TiFeIr6 (space group P4/mmm); r²SCAN; convex hull distance ΔE_hull: 19 meV/atom; atomisation energy per atom: 6.94 eV per atom; electronic density of states at the Fermi level N(EF): 0.73 per eV per atom; unrenormalised electronic heat capacity coefficient: 13.76 mJ/(mol K²); density: 18.56 g/cm3; formation energy with SOC: -0.431 eV per atom
xenotime yttrium(III) phosphate (YPO4); PET-OMAD-S (machine-learned potential); orientation-averaged linear thermal expansion coefficient αL(300 K): 4.669 10⁻⁶/K; linear thermal expansion coefficient perpendicular to the c axis at 300 K: 4.259 10⁻⁶/K; c-axis coefficient of thermal expansion (CTE) at 300 K: 5.490 10⁻⁶/K; macroscopic Grüneisen parameter at 300 K: 0.826; Cp (300 K): 101.22 J/(mol K); entropy at 298.15 K: 94.68 J/(mol K); vs experiment: linear thermal expansion coefficient = 5.7 10⁻⁶/K (zircon, 298 to 1273 K, dilatometer), linear thermal expansion coefficient = 5.4 10⁻⁶/K (xenotime, high-temperature XRD), linear thermal expansion coefficient = 6 10⁻⁶/K (zircon, along c, 293 to 1293 K, high-temperature XRD), heat capacity = 99.24 J/(mol K) (298.15 K, experimental value quoted from Gavrichev et al. 2010), standard entropy = 93.84 J/(mol K) (298.15 K, experimental value quoted from Gavrichev et al. 2010)
FeCo4Al5 (space group P4/mmm); PBEsol+DMFT; Sommerfeld coefficient: 14.79 mJ/(mol K²)
terbium chromate(V) (TbCrO4) (space group I4122); r²SCAN+U; heat capacity at constant volume (50 K): 19.2 J/(mol K); heat capacity at constant volume (100 K): 52.8 J/(mol K); heat capacity at constant volume (200 K): 92.4 J/(mol K); heat capacity at constant volume (298 K): 112.8 J/(mol K); heat capacity at constant volume (600 K): 136.8 J/(mol K); heat capacity at constant volume (1000 K): 144.6 J/(mol K)
ZnIn2SnO6 (space group R3); r²SCAN; vibrational entropy at 50 K: 13 J/(mol K); vibrational entropy at 100 K: 51 J/(mol K); vibrational entropy at 200 K: 133 J/(mol K); vibrational entropy at 298 K: 204 J/(mol K); vibrational entropy at 600 K: 357 J/(mol K); vibrational entropy at 1000 K: 479 J/(mol K)
V2Ni5Ir (space group Pbam); r²SCAN; convex hull distance ΔE_hull: 30 meV/atom; atomisation energy per atom: 5.21 eV per atom; electronic density of states at the Fermi level N(EF): 0.88 per eV per atom; unrenormalised electronic heat capacity coefficient: 16.64 mJ/(mol K²); density: 10.62 g/cm3; formation energy with SOC: -0.248 eV per atom
D024 ZrPd3 (space group P63/mmc); r²SCAN; vibrational entropy at 50 K: 11.6 J/(mol K); vibrational entropy at 100 K: 46.8 J/(mol K); vibrational entropy at 200 K: 103.6 J/(mol K); vibrational entropy at 298 K: 141.2 J/(mol K); vibrational entropy at 600 K: 209.2 J/(mol K); vibrational entropy at 1000 K: 260.0 J/(mol K)
CoGaGe (space group P4/nmm), (001) face, film 10.9 angstroms in thickness; PBEsol+DMFT; Sommerfeld coefficient: 12.294 mJ/(mol K²)
Ti2Ir2Co2MgGa (space group P-4m2); PBEsol+DMFT; Sommerfeld coefficient: 28.560 mJ/(mol K²)
Pr3WO6Cl3 (space group P63/m); r²SCAN; heat capacity at constant volume (50 K): 57 J/(mol K); heat capacity at constant volume (100 K): 138 J/(mol K); heat capacity at constant volume (200 K): 224 J/(mol K); heat capacity at constant volume (298 K): 265 J/(mol K); heat capacity at constant volume (600 K): 307 J/(mol K); heat capacity at constant volume (1000 K): 317 J/(mol K)
LaBeH5 (space group Imm2); r²SCAN; convex hull distance ΔE_hull: 10 meV/atom; atomisation energy per atom: 3.20 eV per atom; electronic density of states at the Fermi level N(EF): 0.04 per eV per atom; unrenormalised electronic heat capacity coefficient: 0.63 mJ/(mol K²); density: 4.22 g/cm3
a-B2O3-SiO2-Na2O (32.8 mol% B2O3 and 16.4 mol% Na2O, balance SiO2); r²SCAN+rVV10 (remark: a learned potential made the glass); S_vib at T = 300 K: 1.91 k_B per atom; vibrational zero-point energy: 107 meV/atom
ScRh7 (space group Fm-3m); r²SCAN; convex hull distance ΔE_hull: 0.0 meV/atom; atomisation energy per atom: 5.63 eV per atom; electronic density of states at the Fermi level N(EF): 0.85 per eV per atom; unrenormalised electronic heat capacity coefficient: 16.00 mJ/(mol K²); density: 11.22 g/cm3
AgSeF6 (space group Fm-3m); r²SCAN; heat capacity at constant volume (50 K): 58.4 J/(mol K); heat capacity at constant volume (100 K): 110.4 J/(mol K); heat capacity at constant volume (200 K): 160.0 J/(mol K); heat capacity at constant volume (298 K): 179.2 J/(mol K); heat capacity at constant volume (600 K): 193.6 J/(mol K); heat capacity at constant volume (1000 K): 197.6 J/(mol K)
Ni2Co7 (space group Immm), (100) plane strained biaxially by -1%; PBEsol+DMFT; Sommerfeld coefficient: 117.18 mJ/(mol K²)
Mn3O4F2 (space group P-1); r²SCAN+U; convex hull distance ΔE_hull: 42 meV/atom; electronic density of states at the Fermi level N(EF): 0.02 per eV per atom; unrenormalised electronic heat capacity coefficient: 0.54 mJ/(mol K²); density: 4.76 g/cm3
SrRhGa (space group Pnma); r²SCAN; convex hull distance ΔE_hull: 101 meV/atom; atomisation energy per atom: 3.96 eV per atom; electronic density of states at the Fermi level N(EF): 0.42 per eV per atom; unrenormalised electronic heat capacity coefficient: 2.97 mJ/(mol K²); density: 6.79 g/cm3
C8H8N2Na2O14U (space group P-1); r²SCAN+U; heat capacity at constant volume (50 K): 94 J/(mol K); heat capacity at constant volume (100 K): 224 J/(mol K); heat capacity at constant volume (200 K): 382 J/(mol K); heat capacity at constant volume (298 K): 480 J/(mol K); heat capacity at constant volume (600 K): 648 J/(mol K); heat capacity at constant volume (1000 K): 742 J/(mol K)
Ti6C3S2 (space group C2/m); PBEsol+DMFT; Sommerfeld coefficient: 12.27 mJ/(mol K²)
CaPt3In6 (space group P21/m); r²SCAN; convex hull distance ΔE_hull: 78 meV/atom; atomisation energy per atom: 3.97 eV per atom; electronic density of states at the Fermi level N(EF): 0.37 per eV per atom; unrenormalised electronic heat capacity coefficient: 8.7 mJ/(mol K²); density: 9.94 g/cm3; formation energy with SOC: -0.599 eV per atom
PbInBr3 (space group P21/m); r²SCAN+rVV10; heat capacity at constant volume (50 K): 89.5 J/(mol K); heat capacity at constant volume (100 K): 113.5 J/(mol K); heat capacity at constant volume (200 K): 121.5 J/(mol K); heat capacity at constant volume (298 K): 123.5 J/(mol K); heat capacity at constant volume (600 K): 124.5 J/(mol K); heat capacity at constant volume (1000 K): 124.5 J/(mol K)
Nb2W (space group I4/mmm); GGA-PBEsol; lowest optical-branch frequency at the BZ center (negative for an imaginary mode): 175.3 cm^-1; orientation-averaged linear thermal expansion coefficient αL(300 K): 6.055 10⁻⁶/K; macroscopic Grüneisen parameter at 300 K: 1.692; Cp (300 K): 73.02 J/(mol K); entropy at 298.15 K: 97.35 J/(mol K)
Ti2Co3Sn (space group P-3m1); r²SCAN; convex hull distance ΔE_hull: 0.0 meV/atom; atomisation energy per atom: 4.86 eV per atom; electronic density of states at the Fermi level N(EF): 0.26 per eV per atom; unrenormalised electronic heat capacity coefficient: 3.66 mJ/(mol K²); density: 7.88 g/cm3; formation energy with SOC: -0.390 eV per atom
Rh2IrS6 (space group C2/m); r²SCAN; convex hull distance ΔE_hull: 43 meV/atom; atomisation energy per atom: 4.48 eV per atom; electronic density of states at the Fermi level N(EF): 0.25 per eV per atom; unrenormalised electronic heat capacity coefficient: 5.31 mJ/(mol K²); density: 6.66 g/cm3; formation energy with SOC: -0.508 eV per atom
AlBN2 (space group Pmc21); PET-OMAD-S (machine-learned potential); lowest optical-branch frequency at the BZ center (negative for an imaginary mode): 245.2 cm^-1; orientation-averaged linear thermal expansion coefficient αL(300 K): 3.390 10⁻⁶/K; macroscopic Grüneisen parameter at 300 K: 0.994; Cp (300 K): 51.84 J/(mol K); entropy at 298.15 K: 31.072 J/(mol K)
Co2Ni3Pd (space group R-3m); r²SCAN; convex hull distance ΔE_hull: 63 meV/atom; atomisation energy per atom: 4.54 eV per atom; electronic density of states at the Fermi level N(EF): 0.95 per eV per atom; unrenormalised electronic heat capacity coefficient: 13.50 mJ/(mol K²); density: 9.68 g/cm3
Pd2PtCu (space group Cmcm); r²SCAN; convex hull distance ΔE_hull: 42 meV/atom; atomisation energy per atom: 4.50 eV per atom; electronic density of states at the Fermi level N(EF): 1.25 per eV per atom; unrenormalised electronic heat capacity coefficient: 11.80 mJ/(mol K²); density: 13.71 g/cm3; formation energy with SOC: -0.064 eV per atom
MnCu7 (space group Fm-3m); r²SCAN; convex hull distance ΔE_hull: 37 meV/atom; atomisation energy per atom: 3.80 eV per atom; electronic density of states at the Fermi level N(EF): 0.33 per eV per atom; unrenormalised electronic heat capacity coefficient: 6.24 mJ/(mol K²); density: 8.72 g/cm3
cubic RbNiF3 (space group Pm-3m); r²SCAN+U; vibrational entropy at 50 K: 9.0 J/(mol K); vibrational entropy at 100 K: 36.5 J/(mol K); vibrational entropy at 200 K: 92.5 J/(mol K); vibrational entropy at 298 K: 134.5 J/(mol K); vibrational entropy at 600 K: 216.5 J/(mol K); vibrational entropy at 1000 K: 279.0 J/(mol K)
PtPdNi2Si2 (space group P4mm); PBEsol+DMFT; Sommerfeld coefficient: 2.082 mJ/(mol K²)
Zr4RhCo (space group I422); PBEsol+DMFT; Sommerfeld coefficient: 20.964 mJ/(mol K²)
CaY3Zn2 (space group P4/mmm); r²SCAN; convex hull distance ΔE_hull: 51 meV/atom; atomisation energy per atom: 3.11 eV per atom; electronic density of states at the Fermi level N(EF): 0.96 per eV per atom; unrenormalised electronic heat capacity coefficient: 13.50 mJ/(mol K²); density: 4.40 g/cm3